crystal	space group	case	lab value	theory	remark	result
lithium zinc antimonide	P6<sub>3</sub>mc, No. 186	-	-	HSE06+D3	-	calculated energy band gap 0.86 eV
sulvanite-type copper tantalum sulfide	-	S 2p, reference: 2H-TaS2, in space group 194	-	r2SCAN meta-GGA	-	electron binding energy with the valence band edge E<sub>v</sub> taken as zero 161.77 eV; ΔBE 0.96 eV; initial-state core-level shift 0.38 eV; screening correction to the initial-state core-level shift 0.58 eV
CaMgAuAl	Cmc2<sub>1</sub>, No. 36	-	-	r2SCAN meta-GGA	-	Ca 3d partial density of states at the Fermi level per eV per Ca atom 0.42; Au 5d partial density of states at the Fermi level per eV per Au atom 0.062; Al 3p partial density of states at the Fermi level per eV per Al atom 0.60
Lu6Si4O17	P2/c	-	-	r2SCAN meta-GGA	-	convex hull distance ΔE<sub>hull</sub> 2 meV atom⁻¹; cohesive energy E<sub>c</sub> 7.01 eV atom⁻¹; theoretical density 6.94 g/cc
Y<sub>2</sub>Sc<sub>2</sub>C<sub>3</sub>	C2/m, No. 12	-	-	r2SCAN meta-GGA	-	spectral reflectance R(λ) at 450 nm 35 %; spectral reflectance R(λ) at 550 nm 36 %; spectral reflectance R(λ) at 633 nm 39 %; spectral reflectance R(λ) at 650 nm 39 %
Hf3PtAl3Ge2	P-62m	-	-	r2SCAN meta-GGA	-	ρλ along the worst axis 30.5 ×10⁻¹⁶ Ω m²
Cs<sub>2</sub>TlMnBr<sub>6</sub>	Fm-3m, No. 225	-	-	r²SCAN+U+rVV10	-	zz component of the Br electric-field-gradient tensor in its principal axis system 28.8 ×10²¹ V/m²; Br quadrupolar asymmetry parameter η<sub>Q</sub> 0.00; modulus of the bromine nuclear quadrupole coupling e²Qq/h 215 MHz; highest ν<sub>NQR</sub>(Br) 108 MHz
LaAu<sub>4</sub>Zn<sub>2</sub>Al	R-3m, No. 166	-	-	r2SCAN meta-GGA	-	number of electrons in occupied 5d states per La atom 2.3; occupied La 5d band centre relative to E<sub>F</sub> -2.38 eV; number of electrons in occupied 4f states per La atom 0.2; occupied La 4f band centre relative to E<sub>F</sub> -2.23 eV; number of electrons in occupied 5d states per Au atom 9.7; occupied Au 5d band centre relative to E<sub>F</sub> -5.13 eV
LaNi<sub>2</sub>Ga<sub>2</sub>	Fddd, No. 70	-	-	r2SCAN meta-GGA	-	modulus of the nickel nuclear quadrupole coupling e²Qq/h 16.3 MHz; highest ν<sub>NQR</sub>(Ni) 9.17 MHz; zz component of the Ga electric-field-gradient tensor in its principal axis system 8.95 ×10²¹ V/m²; Ga quadrupolar asymmetry parameter η<sub>Q</sub> 0.34; modulus of the gallium nuclear quadrupole coupling e²Qq/h 37.0 MHz; highest ν<sub>NQR</sub>(Ga) 18.9 MHz
C13H11BrO5	P-1	-	-	r²SCAN+rVV10	-	calculated min. direct gap 2.53 eV
Heusler TiCo<sub>2</sub>Al	-	-1% uniaxial strain along [110]	-	r2SCAN meta-GGA	without LO-TO splitting	ω<sub>max</sub>(Γ) 361 1/cm
berthierite (FeSb<sub>2</sub>S<sub>4</sub>)	-	-	volume 21.77 Å³/atom (diffraction)	revPBE+D3	D3 may have made this false	atomic volume 19.9 Å^3/atom
RbAuC<sub>2</sub>	P4<sub>2</sub>/mmc, No. 131	-	-	HSE06 hybrid DFT	-	average electron effective mass 0.36 m_0
Sc<sub>3</sub>HfCu<sub>2</sub>	P4mm, No. 99	-	-	r2SCAN meta-GGA	-	energy width ΔE of the hyperbolic window 0.00 eV; avg. Im ε<sub>inter</sub> for λ from 800 to 2500 nm 36
Ti<sub>4</sub>GeC<sub>2</sub>P	P-6m2, No. 187	-1% uniaxial strain along [11-20]	-	r2SCAN meta-GGA	-	strain averaged over the two transverse directions 0.223 %
CuMo<sub>2</sub>O<sub>7</sub>	P2/c, No. 13	-	-	r²SCAN+U	-	convex hull distance ΔE<sub>hull</sub> 58 meV atom⁻¹; theoretical density 4.00 g/cc
VTe2	R3m	-	-	HSE06+D3(BJ)	without LO-TO splitting	ω<sub>max</sub>(Γ) 327 1/cm
CaLa2Ru	C2/m	(100) surface, 6.3 Å film	-	DFT (PBEsol)	-	work function φ 2.73 eV
Nb<sub>2</sub>S<sub>3</sub>	P2<sub>1</sub>/m, No. 11	-	-	r2SCAN meta-GGA	-	atomic volume 18.2 Å^3/atom
Cu<sub>9</sub>Ag	C2/m, No. 12	-	-	r2SCAN meta-GGA	-	bulk elastic modulus 153 GPa
La<sub>2</sub>CoAg	Amm2, No. 38	-	-	r2SCAN meta-GGA	-	formation energy -0.04 eV atom⁻¹
ordered Zr<sub>0.25</sub>Ti<sub>0.75</sub>Fe	P4/mmm, No. 123	-	-	r2SCAN meta-GGA	-	ω<sub>p</sub> 5.29 eV; rms Fermi velocity ⟨v_F²⟩^(1/2) 5.01 ×10⁵ m/s; resistivity–mean free path product (ρλ) 9.48 ×10⁻¹⁶ Ω m²; ω<sub>p</sub>,min 5.27 eV; maximum plasma frequency 5.30 eV; product of bulk resistivity and mean free path (ρ<sub>0λ</sub>) along the optimal axis 9.44 ×10⁻¹⁶ Ω m²
C12H8AgN2O4	P21/c	-	-	r²SCAN+rVV10	-	number of electrons in occupied 4d states per Ag atom 9.5; mean energy of the filled silver 4d states measured from the valence band edge -3.45 eV; number of electrons in occupied 2p states per C atom 2.6; mean energy of the filled carbon 2p states measured from the valence band edge -5.56 eV; number of electrons in occupied 2p states per O atom 4.7; mean energy of the filled oxygen 2p states measured from the valence band edge -3.50 eV
BaMgSi	Pnma, No. 62	-	-	r²SCAN + SOC	The undoped crystal's own electrons and holes change the coefficient by 10 μV/K or more up to 10¹⁸ per cm³ at 300 K, up to 10¹⁹ at 600 K and up to 10²⁰ at 900 K, and the second set's often at heavier doping and lower temperature too. Those values hang on the gap, and on giving electrons and holes the same relaxation time. r2SCAN usually makes a gap too narrow. HSE06 gives these bands a gap of 0.37 eV	Seebeck coefficient at zero doping and T = 300 K 169 μV K⁻¹; Seebeck coefficient at zero doping and T = 600 K 57 μV K⁻¹; Seebeck coefficient at zero doping and T = 900 K 24 μV K⁻¹
NaYIn<sub>4</sub>S<sub>8</sub>	R3m, No. 160	-	-	r2SCAN meta-GGA	-	energy separation between the two highest valence bands 0.00 eV
ordered YCo<sub>2</sub>Si<sub>0.5</sub>Ge<sub>0.5</sub>	C2/m, No. 12	2 + 2 superlattice	-	SevenNet-0 (machine-learned potential)	-	G<sub>Hill</sub> 47.89 GPa; Hill Young's modulus E<sub>H</sub> 128.5 GPa; Poisson's ratio (Hill) 0.341; polycrystalline longitudinal elastic wave velocity v<sub>l</sub> 5.440 km/s; aggregate shear-wave velocity V<sub>S</sub> 2.670 km/s; Debye temperature from elastic wave velocities 355.1 K
PuAlBa2S5	Cmc2_1, orthorhombic	-	-	r²SCAN+rVV10	-	spin splitting between the valence band edges 1.49 eV; width of the fully spin-polarized energy window above the CBM 0.39 eV
Rb<sub>2</sub>LuScS<sub>4</sub>	P2/m, No. 10	-	-	r²SCAN+D3(BJ)-ATM	-	formation energy -2.14 eV atom⁻¹
Au<sub>6</sub>ZnGe<sub>2</sub>	C2/m, No. 12	-	-	r2SCAN meta-GGA	-	imaginary part of the interband dielectric function at 0.5 eV 78; imaginary part of the interband dielectric function at 0.75 eV 60; imaginary part of the interband dielectric function at 1 eV 50; imaginary part of the interband dielectric function at 1.25 eV 36; imaginary part of the interband dielectric function at 1.5 eV 32; imaginary part of the interband dielectric function at 2 eV 21
MnPo	F-43m, No. 216	temperature: 300	-	Boltzmann equation in r²SCAN+rVV10	-	r2SCAN Boltzmann-equation mean phonon linewidth relative to frequency at 300 K 2.12 %; fraction of the phonon thermal conductivity carried by interband tunneling at 300 K (r2SCAN BTE) 1.28 %
Sr<sub>2</sub>NiP<sub>2</sub>	C2/m, No. 12	-	-	r2SCAN meta-GGA	-	ε′(633 nm) 5.1; imaginary relative permittivity (2nk) at 633 nm 9.3
PBiO<sub>5</sub>	C2/c, No. 15	-	-	DD-r²SCANH	-	calculated energy band gap 3.42 eV